Computed values

trigonal Sr3Fe3Si2NbO14 (P321), spins parallel
functional: DD-RSH-CAM
calculated electronic band gap: 6.00 eV

orthorhombic LiPb2BiO4 (Pmmn)
functional: r²SCAN+rVV10
a-axis hole mass m_h,a: 1.4 m_e
effective hole mass along the crystallographic c axis: 1.4 m_e
hole eff. mass (b direction): 9.8 m_e

triclinic CsSn2VF8 (P-1)
functional: hybrid DFT (HSE06)
magnitude of the largest V magnetic moment within atomic spheres: 1.54 Bohr magnetons

Ce3FeN (Pm-3m)
functional: MACE-MPA-0 (machine-learned potential)
remark: not the ground state
minimum optical phonon frequency ω_min at the Γ point (imaginary modes negative): 45.96 cm^-1

monoclinic C14H12CuN4O4 (C2/c)
functional: r²SCAN+rVV10 shifted to the HSE06 gap
n(589 nm) at 13° from c: 1.67
n_b(589 nm): 1.74
589 nm refractive index along an indicatrix axis inclined at 14° to a: 1.87

cubic Cs2CuAsCl6 (Fm-3m)
functional: DFT (PBEsol)
remark: doubtful
⟨d_NN⟩ (As site, 4-fold coordination): 2.527 Å

hexagonal aluminum nitride (10-10)/tetragonal tin dioxide (100) stack
functional: r²SCAN+rVV10
ideal work of separation (W_sep): 2.79 J/m²
shortest interfacial contact distance: 1.82 Å
interface dipole Δ: -1.98 eV

monoclinic Na3Bi2SbS6 (C2/m)
functional: DFT (r2SCAN)
E_above_hull: 22 meV atom⁻¹
cohesive energy per atom: 3.17 eV per atom
D_calc: 4.71 g/cm³
formation enthalpy with spin-orbit coupling: -0.769 eV per atom

monoclinic BaCrSeO6 (C2)
functional: DFT (r2SCAN)
formation energy: -1.83 eV per atom

tetragonal SrS3 (P-42_1m), substitutional N impurity at the S site (N_S), site 4e at 0.18 0.68 0.47
functional: r²SCAN with HSE06 band edges
unpaired electron count at charge +1: 0.00
unpaired electron count at charge 0: 1
unpaired electron count at charge -1: 0.00

triclinic WO3, substitutional F impurity at the O site (F_O), site 2i at 0.28 0.26 0.73, in the growth that favours it most
functional: r²SCAN with HSE06 band edges
remark: further charges may be stable
defect formation energy at mid-gap: -1.39 eV

HfZrO4 (Pc), La–Y defect pair (La_Zr–Y_Zr), an ordered alloy
functional: hybrid DFT (HSE06)
remark: the host may rearrange around La_Zr–Y_Zr(+2)
net magnetic moment of the defect with charge +2: 2 Bohr magnetons

Sc2Ir5GaB2 (P4/mbm)
functional: DFT (r2SCAN)
N(E_F) with SOC: 0.11 per eV per atom

cubic Ba4Bi3InO12 (Im-3m)
functional: DFT (r2SCAN)
N(E_F) with SOC: 0.08 per eV per atom

trigonal CaHgUBr6 (P-31c)
functional: hybrid DFT (HSE06)
calculated minimum direct energy gap: 1.85 eV

triclinic C18H17NO3S (P-1)
functional: r²SCAN with spin–orbit coupling
electronic band gap at the r2SCAN+SOC level: 2.26 eV

monoclinic LiBaGaN2 (C2/m)
functional: DFT (r2SCAN)
E_above_hull: 53 meV atom⁻¹
cohesive energy per atom: 3.85 eV per atom
D_calc: 5.62 g/cm³

monoclinic LiCaLaWO6(001) surface (P2_1)
functional: DFT (r2SCAN)
surface energy γ: 0.80 J/m²

tetragonal MgAg2Cu (I4/mmm)
functional: hybrid DFT (HSE06)
minimum optical phonon frequency ω_min at the Γ point (imaginary modes negative): 85.72 cm^-1

CO2-III (Cmce)
functional: r²SCAN+D3(BJ)
remark: without LO-TO splitting
ω_max(Γ): 2390 cm^-1
experiment: CO2 (alpha-CO2 (cubic), Pa-3): highest zone-centre phonon 2344 cm⁻¹ (film, 65 K, infrared transmission spectroscopy)

57ZrO2·21.8HfO2·17.6BaO·3.6Sc2O3 glass
functional: r²SCAN+rVV10
remark: a learned potential made the glass; this method failed its lab check; its conductivities tend to be low
600 K thermal conductivity by the Allen-Feldman (AF) method: 0.894 W m-1 K-1

cubic Nb3Mo13 (Pm-3m), substitutional Re impurity at the Mo site (Re_Mo) (site 3 of 4), 1 in 26
functional: hybrid DFT (HSE06)
N(E) within ~0.4 eV of E_F: 0.375 states/eV per atom

amorphous Si83Ba17 oxide
functional: r²SCAN+rVV10
remark: a learned potential made the glass
Cahill-Watson-Pohl minimum thermal conductivity at T = 300 K: 0.83 W m-1 K-1
Cahill-Pohl lower limit to the thermal conductivity at high T: 0.91 W m-1 K-1
speed of sound (longitudinal): 4.61 km s⁻¹
transverse sound velocity v_t: 2.72 km s⁻¹

tetragonal InAlPSb (P-4m2)
functional: SG4
remark: without LO-TO splitting
ω_max(Γ): 370 cm^-1

rhombohedral RhPd2Sn4 (R-3m)
functional: DFT (r2SCAN)
ħω_p: 6.21 eV
rms electron group velocity at E_F: 9.61 ×10⁵ m/s
electrical resistivity times electron MFP: 12.4 ×10⁻¹⁶ Ω m²
lowest plasma frequency ω_p: 4.40 eV
ħω_p (max): 6.94 eV
resistivity × MFP along the best axis: 10.0 ×10⁻¹⁶ Ω m²

thortveitite-type Y2Si2O7, substitutional Mg impurity at the Y site (Mg_Y)
functional: r²SCAN with HSE06 band edges
remark: further charges may be stable
acceptor level (0/-1) above E_v: 1.67 eV
acceptor level (0/-1) below E_c: 4.92 eV

KYMgBr6 (P-31c)
functional: r²SCAN+rVV10 shifted to the HSE06 gap
optical absorption edge at 1 μm⁻¹ (direct transitions only): 5.62 eV
calculated onset energy in excess of the band gap E_g: 0.11 eV
optical absorption edge at 10 μm⁻¹ (direct transitions only): 5.69 eV
direct absorption coefficient at 589 nm: 0.00 per μm
limiting efficiency of a 0.5-micrometre-thick solar cell based on the direct absorption spectrum: 0.0 %

Ba2NbN3 (C2/c)
functional: DD-RSH-CAM with spin-orbit coupling
calculated smallest vertical gap relative to the band gap E_g, both from DD-RSH-CAM: 0.02 eV

tetragonal Y5Bi4As (I4/mmm)
functional: hybrid DFT (HSE06)
bandgap calculated with spin–orbit coupling (SOC): 0.00 eV

HfZr4Ru5 (P4/mmm)
functional: DFT (r2SCAN)
Hf 5d PDOS per atom integrated over occupied states: 2.8
band center ε_5d − E_F of occupied Hf states: -3.07 eV
Zr 4d PDOS per atom integrated over occupied states: 2.9
band center ε_4d − E_F of occupied Zr states: -2.99 eV
Ru 4d PDOS per atom integrated over occupied states: 7.4
band center ε_4d − E_F of occupied Ru states: -2.84 eV

triclinic BaAg2SnSeS3 (P1)
functional: r²SCAN+rVV10
volume per atom: 25.5 Å³/atom

rhombohedral InGeTe3 (R-3), substitutional Sb impurity at the Te site (Sb_Te), in the growth that favours it most
functional: r²SCAN+rVV10 with HSE06 band edges
formation energy at the VBM for charge state +1: 0.28 eV
formation energy at the VBM for charge state 0: 1.21 eV
formation energy at the VBM for charge state -1: 1.48 eV